tetragonal Ag2ZnBr4 in I-42m
functional: r2SCAN+rVV10
compression modulus: 17 GPa

trigonal BiTiRuO6 in P312
functional: r²SCAN
compression modulus: 149 GPa

monoclinic Mg2HfO4 in C2/m
functional: r²SCAN
compression modulus: 143 GPa

Nb2Rh2TlSb in I-42d
functional: r²SCAN
compression modulus: 166 GPa

Co2Be in I4/mmm
functional: r²SCAN
compression modulus: 192 GPa

MgGa2Ge2 in P-3m1
functional: r²SCAN
compression modulus: 59 GPa

CsCl-type CsBr in Pm-3m
functional: PET-OMAD, Reuss's bound at 300 K, on a structure that the potential relaxed and DFT didn't
compression modulus: 12 GPa
measured: bulk modulus 15.5 GPa (CsCl type)

orthorhombic ZnSb in Pbca
functional: r²SCAN
compression modulus: 55 GPa
measured: bulk modulus 54.75 GPa (single crystal, 300 K, Hill average of ultrasonic elastic constants)

orthorhombic TaAl2 in Pnma
functional: r²SCAN
compression modulus: 150 GPa

tetragonal SrPd2Si2 in I4/mmm
functional: r²SCAN
compression modulus: 100 GPa

monoclinic La8CoAg2 in C2/m
functional: r²SCAN
compression modulus: 29 GPa

HfWN in P4/nmm
functional: BEEF-vdW
compression modulus: 268 GPa

η-carbide Ti3NiAl2C
functional: r²SCAN
compression modulus: 169 GPa

alpha-Ti in P6_3/mmc
functional: GGA-PBEsol
compression modulus: 119 GPa
measured: bulk modulus 107.7 GPa (293 K)

monoclinic Li2Tl2SiS6 in Cc
functional: SevenNet-0 (machine-learned potential)
compression modulus: 21 GPa

orthorhombic SrGaP in Pnma
functional: r²SCAN
compression modulus: 51 GPa